Calculated properties

## laitakarite (Bi4Se3) (space group R-3m)
r2SCAN+rVV10 results
cell volume per atom: 31 A^3/atom
observed: volume = 30.08 Å³/atom (diffraction)

## tetragonal ZrRhCuSi2 (space group I-4m2, tetragonal)
GGA-PBEsol results
electronic density of states near the Fermi level (within about 0.2 eV): 0.486 states/eV per atom
isotropic shear modulus μ (Hill approximation): 76.24 GPa
Young's modulus (Voigt–Reuss–Hill average): 200.7 GPa
C11: 234.5 GPa
C12: 142.5 GPa
C13: 148.1 GPa

## Ti2MnSi2 (space group P4/mbm)
r²SCAN results
Ti 3d electron count per atom (filled states): 3.1
DOS-weighted average of E − E_F over occupied Ti 3d states: -1.83 eV
Mn 3d electron count per atom (filled states): 5.7
DOS-weighted average of E − E_F over occupied Mn 3d states: -2.41 eV
Si 3p electron count per atom (filled states): 3.1
DOS-weighted average of E − E_F over occupied Si 3p states: -3.58 eV

## monoclinic Sm3OSF5 (space group Pm, monoclinic)
r²SCAN results
mean Bader charge on samarium atoms: 2.27 e
mean Bader charge on oxygen atoms: -1.38 e
mean Bader charge on sulfur atoms: -1.34 e
mean Bader charge on fluorine atoms: -0.82 e

## monoclinic La4PAsSb2 (space group P2/m, monoclinic), +0.5% [001] uniaxial strain
r²SCAN results
longest As–neighbour distance in the first coordination sphere: 3.118 angstrom
mean transverse strain ε_trans: -0.141 %

## rhombohedral Hf3Zr3Al2 (space group R32, rhombohedral)
r²SCAN results
nearest-neighbour bond length d(Hf–Zr): 2.75 angstrom
nearest-neighbour bond length d(Hf–Al): 3.07 angstrom

## BN (space group F-43m)
r2SCANh results
C33: 841 GPa
C44: 479 GPa
C66: 479 GPa
observed: C44 = 480 GPa (cubic)

## Ba8IrPt2Ag (space group P2/m), 193Ir Mössbauer spectrum
r²SCAN results
Ir Mössbauer isomer shift with respect to iridium metal: 3.00 mm/s

## rhombohedral Zr2Co17 (space group R-3m, rhombohedral)
r²SCAN results
cell volume per atom: 12 A^3/atom

## CuAu-ordered InGaSb2
HSEsol results
clamped-ion dielectric permittivity ε(∞): 14.32
lowest zone-center optical phonon frequency: 49 1/cm
highest optical phonon frequency for q → 0 including the nonanalytic term: 222 1/cm
observed: Ga0.5In0.5Sb (alloy, F-43m): electronic permittivity = 14.9 (polycrystal, 300 K, infrared reflectivity)

## cubic SrAg4F12 (space group Im-3m, cubic)
r²SCAN results
absorption cross section per particle volume (C_abs/V) for a small sphere immersed in water, 400 to 700 nm: 76 μm²/μm³
absorption cross section per particle volume (C_abs/V) for a small sphere immersed in water, 700 to 1350 nm: 13 μm²/μm³

## tetragonal AgHg2AlSe4 (space group I-42m, tetragonal)
SevenNet-l3i5 (machine-learned potential) results
lowest q = 0 optical phonon frequency ν_opt (minus sign if imaginary): 23.42 1/cm

## Li2CaNpSe4 (space group P2/m)
r²SCAN results
energy above the convex hull: 14 meV per atom
cohesive energy per atom: 4.20 eV atom⁻¹
mass per unit volume: 5.31 g/cm^3
energy of formation including the spin-orbit interaction: -1.716 eV atom⁻¹

## orthorhombic Sc6FeRu5 (space group Immm, orthorhombic)
r²SCAN results
Fermi-level DOS projected onto Sc 3d orbitals (per eV per Sc atom): 0.46
Fermi-level DOS projected onto Fe 3d orbitals (per eV per Fe atom): 0.68
Fermi-level DOS projected onto Ru 4d orbitals (per eV per Ru atom): 0.37

## orthorhombic PdAsO4 (space group Pnc2, orthorhombic)
r²SCAN results
T_N: 140 K
mean-field transition temperature T_MF: 197 K
Curie-Weiss temperature θ_CW: -90 K
magnon bandwidth W: 130 meV
maximum spin-wave velocity: 59 km s⁻¹
lowest spin-wave speed c_min: 17 km s⁻¹

## trigonal LiPbLaCl6 (space group P-31c, trigonal)
r2SCAN+rVV10 results
energy above the convex hull: 90 meV per atom
cohesive energy per atom: 4.02 eV atom⁻¹
mass per unit volume: 3.74 g/cm^3
energy of formation including the spin-orbit interaction: -2.110 eV atom⁻¹

## orthorhombic Sr3BCNCl2 (space group Pnma, orthorhombic)
r²SCAN results
B_0: 49 GPa

## CrFe (space group P4/nmm)
r²SCAN results
magnetic polarization J: 1.28 T
spin polarization at the Fermi level: -17 %
observed: Fe0.5Cr0.5 (alloy, Im-3m): saturation moment per atom = 0.93 μB (saturation magnetisation at 0 K)

## cubic Ho3Os4Si13 (space group Pm-3n, cubic)
r²SCAN results
Fermi-level DOS projected onto Ho 5d orbitals (per eV per Ho atom): 0.29
Fermi-level DOS projected onto Os 5d orbitals (per eV per Os atom): 0.31
Fermi-level DOS projected onto Si 3p orbitals (per eV per Si atom): 0.21

## hexagonal La2O3 (space group P-3m1), vacancy of La next to a vacancy of O
HSE results
(1−/2−) double acceptor level above the valence band: 4.43 eV
(1−/2−) double acceptor level below the conduction band: 0.87 eV
(2−/3−) triple acceptor level above the valence band: 4.95 eV
(2−/3−) triple acceptor level below the conduction band: 0.36 eV

## monoclinic Tl2PaBr6 (space group P21/c, monoclinic)
r2SCAN+rVV10 results
Tl 6s electron count per atom (filled states): 2.0
centre of gravity of the occupied Tl 6s states with respect to the top of the valence band: -5.10 eV
Tl 6p electron count per atom (filled states): 0.7
Pa 6d electron count per atom (filled states): 2.3
Pa 5f electron count per atom (filled states): 1.8
centre of gravity of the occupied Pa 5f states with respect to the top of the valence band: -1.33 eV

## triclinic C11H11CaNO7 (space group P-1, triclinic)
r2SCAN+rVV10 results
H 1s electron count per atom (filled states): 0.6
centre of gravity of the occupied H 1s states with respect to the top of the valence band: -6.21 eV

## amorphous Sb10Ge7Se83
r2SCAN+rVV10 results
remark: a learned potential made the glass; this method failed its lab check; its conductivities tend to be low
κ_AF at 300 K: 0.137 W/m-K
thermal diffusivity κ/(ρc) at 300 K: 0.106 mm²/s

## tetragonal Ag2CdZrS4 (space group I-42m, tetragonal), biaxial ε_∥ = -1%, (100) plane
r²SCAN results
total energy per atom referenced to zero strain: 0.546 meV per atom
mean biaxial stress (tension positive): -0.360 GPa

## triclinic VN2O7 (space group P-1, triclinic)
r2SCAN+U+rVV10 results
net magnetic moment μ: 0.0 μB per atom

## rhombohedral Ba3Ni7B2 (space group R-3m, rhombohedral)
r²SCAN results
V_zz(B): -0.21 ×10²¹ V/m²
B-site field-gradient asymmetry parameter: 0.00
size of the B NMR quadrupolar coupling C_Q: 0.204 MHz
highest zero-field quadrupole resonance frequency of the B nuclei: 0.102 MHz

## wittichenite (BiCu3S3), Cu self-interstitial (Cu_i)
r2SCAN with HSE06 band edges results
zero-phonon line (ZPL) for hole capture at q = 0: 1.23 eV
relaxation energy for hole capture in charge state 0: 0.29 eV
⟨ħω⟩ (h⁺ capture, initial q = 0): 10 meV
lower limit of the Huang-Rhys parameter for hole capture at q = 0: 28.2
classical hole capture barrier (q = 0): 0.74 eV
PL peak position for radiative hole capture by the 0 charge state: 0.93 eV

## cubic Sr2FeGeO6 (space group Fm-3m, cubic)
r2SCAN+U results
magnetic polarization J: 0.42 T
spin polarization at the Fermi level: 43 %

## rhombohedral CdInPSe (space group R3m, rhombohedral), T/K = 600
r2SCAN+rVV10 results
ω at 50% κ_ph accumulation (100 nm grains): 52 1/cm
ω at 90% κ_ph accumulation (100 nm grains): 97 1/cm

## ScPtSb(110) [F-43m]/CrSi2(10-10) [P6222] junction
r2SCAN+rVV10 results
shortest interatomic distance across the interface: 2.60 angstrom

## tetragonal Na2VPN4 (space group I-4, tetragonal)
r²SCAN results
nearest-neighbour bond length d(P–N): 1.64 angstrom
nearest-neighbour bond length d(V–N): 1.79 angstrom
nearest-neighbour bond length d(Na–N): 2.45 angstrom

## tetragonal SrMnPdGe2 (space group I-4m2, tetragonal)
r²SCAN results
remark: metallic, and in good metals electrons carry most of the heat
bulk/shear modulus ratio: 1.68
speed of longitudinal sound waves: 4.60 km s⁻¹
sound velocity v_T (shear mode): 2.65 km s⁻¹
Debye sound velocity v_D: 2.94 km s⁻¹
Debye characteristic temperature: 324 K
minimum lattice contribution to the thermal conductivity: 0.75 W/m-K